{"formula": "sodium radium osmium oxide NaRa2OsO6", "sg": "R-3m, #166", "xc": "r2SCAN", "density [g/cm3]": 8.36, "energy relative to competing phases [meV/atom]": 50, "cohesive energy (E_coh) [eV per atom]": 5.03, "electronic density of states at the Fermi level N(EF) [per eV per atom]": 0.22}
{"formula": "vanadium cobalt boride VCo2B", "sg": "Pnma, #62", "xc": "r2SCAN", "density [g/cm3]": 7.80, "cohesive energy (E_coh) [eV per atom]": 5.39, "electronic density of states at the Fermi level N(EF) [per eV per atom]": 0.672}
{"formula": "Th(PO2Cl2)(PO4)", "sg": "P21/c", "xc": "r2SCAN+rVV10", "density [g/cm3]": 4.21, "energy relative to competing phases [meV/atom]": 34, "cohesive energy (E_coh) [eV per atom]": 5.68}
{"formula": "NaH4BO4", "sg": "Cc, #9", "xc": "r2SCAN+rVV10", "density [g/cm3]": 2.05, "energy relative to competing phases [meV/atom]": 20, "cohesive energy (E_coh) [eV per atom]": 4.45, "experiment": "NaH4BO4 (triclinic, P-1): density = 1.91 g/cm³"}
{"formula": "monoclinic Y2O3", "sg": "C2/m", "xc": "r2SCAN", "density [g/cm3]": 5.45, "cohesive energy (E_coh) [eV per atom]": 7.19, "experiment": "density = 5.43 g/cm³ (monoclinic); Y2O3 (Ia-3): cohesive energy = 7.21 eV per atom (with the zero-point motion left in, extrapolated to 0 K, from enthalpies of formation and atomisation)"}
{"formula": "copper silver iodide CuAg3I4", "sg": "P-43m, #215", "xc": "PBEsol", "density [g/cm3]": 5.890, "average nearest-neighbor distance [angstrom]": 2.663, "length of lattice vector a [angstrom]": 6.319, "mean bond length at the Cu site for 4-fold coordination [angstrom]": 2.586, "mean bond length at the Ag site for 4-fold coordination [angstrom]": 2.789}
{"formula": "tantalum ruthenium germanide TaRuGe", "sg": "F-43m, #216", "xc": "r2SCAN", "density [g/cm3]": 11.14, "energy relative to competing phases [meV/atom]": 199, "cohesive energy (E_coh) [eV per atom]": 6.29, "electronic density of states at the Fermi level N(EF) [per eV per atom]": 1.51}
{"formula": "cesium lead antimonide CsPbSb", "sg": "Imm2, #44", "xc": "PBEsol", "density [g/cm3]": 6.55}
{"formula": "Ag-Sn compound Ag2Sn", "sg": "Fm-3m, #225", "xc": "r2SCAN", "density [g/cm3]": 8.193, "average nearest-neighbor distance [angstrom]": 2.803, "length of lattice vector a [angstrom]": 6.472, "average nearest-neighbor distance at the 4-coordinate Ag site [angstrom]": 2.803}
{"formula": "lithium yttrium antimonide Li3YSb2", "sg": "P-3m1, #164", "xc": "r2SCAN+rVV10", "density [g/cm3]": 4.63, "energy relative to competing phases [meV/atom]": -19, "cohesive energy (E_coh) [eV per atom]": 3.44}
{"formula": "VFeCoGe", "sg": "F-43m", "xc": "r2SCAN", "density [g/cm3]": 8.49, "energy relative to competing phases [meV/atom]": 112, "cohesive energy (E_coh) [eV per atom]": 4.67, "electronic density of states at the Fermi level N(EF) [per eV per atom]": 0.30}
{"formula": "famatinite Cu3SbS4", "sg": "I-42m", "xc": "r2SCAN", "density [g/cm3]": 4.72, "cohesive energy (E_coh) [eV per atom]": 3.57, "electronic density of states at the Fermi level N(EF) [per eV per atom]": 0.12, "experiment": "density = 4.69 g/cm³ (famatinite, 299 K, X-ray cell volume)"}
{"formula": "CuHgSeCl", "sg": "Pbam, #55", "xc": "r2SCAN+D4", "density [g/cm3]": 6.67, "energy relative to competing phases [meV/atom]": 10, "experiment": "CuHgSeCl (orthorhombic): density = 6.67 g/cm³ (X-ray density from lattice parameters, X-ray diffraction)"}
{"formula": "SrCoSi2O6", "sg": "C2/c", "xc": "PBEsol", "density [g/cm3]": 4.33}
{"formula": "CsRh2Si2", "sg": "I4/mmm", "case": "no spin", "xc": "PBE", "density [g/cm3]": 5.31, "cohesive energy (E_coh) [eV per atom]": 4.76, "electronic density of states at the Fermi level N(EF) [per eV per atom]": 0.46}
{"formula": "palladium telluride PdTe5", "sg": "P-3m1, #164", "xc": "r2SCAN", "density [g/cm3]": 7.19, "energy relative to competing phases [meV/atom]": 67, "cohesive energy (E_coh) [eV per atom]": 2.68, "electronic density of states at the Fermi level N(EF) [per eV per atom]": 0.39}
{"formula": "radium strontium niobium oxide RaSrNb2O7", "sg": "Cmc2_1, #36", "xc": "r2SCAN", "density [g/cm3]": 6.16, "cohesive energy (E_coh) [eV per atom]": 6.41}
{"formula": "GeO(SO4)", "sg": "C2/c, #15", "xc": "r2SCAN+D4", "density [g/cm3]": 3.99}
{"formula": "Fe2B3O6(OH)2", "sg": "Cm, #8", "xc": "r2SCAN+U", "density [g/cm3]": 4.03, "energy relative to competing phases [meV/atom]": 55}
{"formula": "CaF2-type PtAl2", "xc": "r2SCAN", "density [g/cm3]": 8.04, "energy relative to competing phases [meV/atom]": -30, "cohesive energy (E_coh) [eV per atom]": 5.25, "electronic density of states at the Fermi level N(EF) [per eV per atom]": 0.38, "experiment": "density = 7.963 g/cm³ (X-ray)"}
{"formula": "gallium bismuth antimonide Ga4BiSb3", "sg": "I4mm, #107", "xc": "PBE", "density [g/cm3]": 6.667, "average nearest-neighbor distance [angstrom]": 2.849, "length of lattice vector a [angstrom]": 6.428, "mean bond length at the Bi site for 4-fold coordination [angstrom]": 2.923, "mean bond length at the Sb site for 4-fold coordination [angstrom]": 2.841}
{"formula": "strontium palladium carbide Sr2PdC3", "sg": "P3m1, #156", "xc": "r2SCAN", "density [g/cm3]": 4.17, "energy relative to competing phases [meV/atom]": 39, "cohesive energy (E_coh) [eV per atom]": 5.33, "electronic density of states at the Fermi level N(EF) [per eV per atom]": 0.27}
{"formula": "Tl2TeCl6", "sg": "Fm-3m, #225", "xc": "r2SCAN+rVV10", "density [g/cm3]": 4.97, "energy relative to competing phases [meV/atom]": -45, "cohesive energy (E_coh) [eV per atom]": 2.71}
{"formula": "PbFCl-type YOCl", "xc": "r2SCAN", "density [g/cm3]": 4.59, "energy relative to competing phases [meV/atom]": 17, "cohesive energy (E_coh) [eV per atom]": 6.18}